Computed values

cotunnite-type F2Mn (Pnma, #62) / MACE-MPA-0 (machine-learned potential) (remark: not the ground state) / cell volume per atom 12 Å³ per atom; vs experimental value: F2Mn (P42/mnm): volume 13.10 Å³/atom (diffraction)
BeCsCuS2 (Cmme, #67) / r2SCAN / calculated bandgap 2.0 eV
Ho2Mo2C3 (C2/m) / r2SCAN / G-modulus 110 GPa / elastic modulus (E) 271 GPa
NiMoO4 (P21/c) / r2SCAN+U shifted to the HSE06 gap / long-wavelength refractive index 2.12 / ε_∞ 4.48 / real part of the complex refractive index at 589 nm 2.18 / zero-frequency electronic birefringence Δn(0) 0.051 / birefringence value (Δn) at λ = 589 nm 0.056 / Abbe no. 24
Be3O4Ru9 (P3m1, #156) / r2SCAN / cell volume per atom 11 Å³ per atom
HfZr3Co8 (R3m) / r2SCAN + SOC / m_orb(Hf) for M ∥ c -0.017 Bohr magnetons
DyRbS2 (R-3m, #166), at 300 K / r2SCAN+rVV10 / upper cut-off frequency enclosing 50% of the integrated spectral thermal conductivity κ(ω) 57 cm-1 / upper cut-off frequency enclosing 90% of the integrated spectral thermal conductivity κ(ω) 106 cm-1
RuZn6 (Fm-3m, #225) / PBEsol+DMFT / largest paramagnetic-state d-shell local moment at long times 0.076 Bohr magnetons / largest equal-time local magnetic moment of any d shell 1.305 Bohr magnetons / mass enhancement m*/m 1.060